Within r²SCAN, Co2CrSi [Fm-3m] is found to have a B0 of 245 GPa.
The (151) surface plane of Bi2WO6 [Aea2, no. 41] was studied in r²SCAN+rVV10, where its E_surf equals 1.1 J m-2.
BaSiO3 [P21/c] was studied in r²SCAN, where its modulus of elasticity in shear equals 35 GPa and its Young's modulus equals 90 GPa.
Within r²SCAN with HSE06 band edges, Mo on As's site in TiAs2O7 [C2/c] (remark: further charges may be stable) is found to have a number of unpaired electrons in the +1 charge state of 0.00, a number of unpaired electrons in the 0 charge state of 1, a number of unpaired electrons in the -2 charge state of 1 and a number of unpaired electrons in the -3 charge state of 0.00.
Within r²SCAN+rVV10, C12H17BO4S [P-1, no. 2] is found to have an electron density-of-states effective mass of 13 m0, a NC (300 K) of 1.2e+21 cm^-3, a splitting between the lowest and second-lowest conduction bands of 0.01 eV, an effective mass of a hole (m*h) of 20 m0, a hole density-of-states effective mass of 13 m0 and a hole effective density of states (Nv) at room temperature of 1.2e+21 cm^-3.
WCo4Ti5 [P4/mmm, no. 123] was studied in WC, where its density of states N(E) averaged over approximately EF ± 0.2 eV equals 1.048 states/eV per atom.
Positive charge carriers (holes) in Gd2S3-type Sc2O3 [Pnma, no. 62] was studied in HSE06+SOC, where its thermopower S with 1e+18 carriers/cm³ at 900 K equals 779 μV K⁻¹, its thermopower S with 1e+19 carriers/cm³ at 900 K equals 581 μV K⁻¹, its thermopower S with 1e+20 carriers/cm³ at 900 K equals 383 μV K⁻¹ and its thermopower S with 1e+21 carriers/cm³ at 900 K equals 186 μV K⁻¹.
In experiments on Gd2MoO6 (C2/c), the band gap is 3.28 eV (powder, absorption edge from reflection spectrum). Gd2MoO6 [C2/c] was studied in HSE, where its calculated band gap equals 3.5 eV.
Within r²SCAN+U, MgCoO(PO4) [P-1] is found to have a mean Bader atomic volume of magnesium of 4.9 Å3, a mean Bader atomic volume of cobalt of 7.9 Å3, a mean Bader atomic volume of phosphorus of 2.8 Å3 and a mean Bader atomic volume of oxygen of 14.3 Å3.
Within HSE06+D3(BJ), CHN5O3 [Cc, no. 9] is found to have a calculated band gap of 4.5 eV.
ZnSe [P63mc] was studied in r²SCAN shifted to the HSE06 gap, where its calculated absorption onset energy minus bandgap equals 0.03 eV, its E_onset (direct absorption, α = 10/μm) equals 3.76 eV, its linear absorption coefficient (direct transitions, 589 nm) equals 0.00 per μm and its photovoltaic efficiency limit of a 0.5 μm film from direct optical transitions equals 12.9 %.
In2Al2PSb3 [P-4m2] was studied in TPSS, where its harmonic average of the effective mass of holes over crystal directions equals 0.129 m0.
Within DD-r²SCANH, Ta2Se5 [Pmmn, no. 59] is found to have a calculated band gap of 1.7 eV.
Within r²SCAN, MgGaSn2 [P4/mmm, no. 123] is found to have a Drude plasma energy ħΩ_p of 9.34 eV, a Fermi velocity vF (rms) of 14.0 ×10⁵ m/s, an electrical resistivity times electron MFP of 8.22 ×10⁻¹⁶ Ω m², a minimum plasma frequency of 8.47 eV, a maximum plasma frequency of 9.75 eV and a ρ × λ (best axis) of 7.69 ×10⁻¹⁶ Ω m².
Within r²SCAN, SrCa4Ir [Immm, no. 71] is found to have an average net Bader charge per Sr atom of 0.74 e, an average net Bader charge per Ca atom of 0.69 e and an average net Bader charge per Ir atom of -3.52 e.
A S vacancy defect neighboring Nb replacing Mo (Vac_{S}–Nb_{Mo}) in 2H-MoS2 [P63/mmc, no. 194] was studied in HSE (remark: shallow levels aren't counted), where its maximum stable defect charge q equals 0 e and its q_min (most negative stable charge) equals -2 e.